1. cubic Ca2Sn in Fm-3m, +2% uniaxial strain along [001], other dimensions held: DD-RSH-CAM calculated band gap 1.0 eV; vs observed: unstrained Ca2Sn (Pnma): band gap 0.9 eV (298 K, from conductivity slope or optical absorption edge, not stated which)
2. SrBi2O4 in P42/mbc: HSE06 calculated band gap 3.7 eV
3. As3NbO7 in C2221: r2SCAN calculated band gap 0.5 eV
4. Cs2NiF6 (caesium hexafluoronickelate(IV)) in Fm-3m: HSE06 calculated band gap 4.6 eV
5. ordered PbSe0.5Te0.5 in P4/nmm, +0.8% biaxial strain in the (001) plane: r2SCAN+rVV10 calculated band gap 0.7 eV; vs observed: unstrained PbSe0.5Te0.5 (alloy, Fm-3m): band gap 0.3 eV (300 K, optical gap)
6. Na3FeO4 (sodium ferrate(V)) in P2/c: HSE06 calculated band gap 2.5 eV
7. C8H8N2O in P-1: HSE06 calculated band gap 3.4 eV
8. Cd5HgTe6 in P31m: HSE06 calculated band gap 1.3 eV
9. ordered Hf1.5Zr0.5Pd in P4mm: N12-SX calculated band gap 0.0 eV
10. Ta2Ru3Al in P4/mmm: r2SCAN calculated band gap 0.0 eV
11. Bi2ZnMnO6 in P4mm: HSE06 calculated band gap 1.9 eV
12. BaSiP2O8 in C2/m: HSE06 calculated band gap 7.4 eV
13. Ni(NH3)4(NO2)2 in C2/m: HSE06 calculated band gap 3.6 eV
14. ScIr2Al in Fm-3m: HSE06 calculated band gap 0.0 eV
15. TiTa2O6 in C2/m: r2SCAN calculated band gap 0.0 eV
16. Si4GeSn3 in R3: rMS-RPBEl calculated band gap 0.0 eV